First-principles data

When C8H8ClN3S (space group P-1) is calculated with r2SCAN+rVV10, the volume per atom is 10.8 Å³/atom. Measurements on it find a volume of 11.30 Å³/atom (173 K, diffraction). When Ag1 Ni1 Pt2 (space group R-3m) is calculated with r2SCAN + spin-orbit coupling, the magnetization due to electron spin is 0.26 T.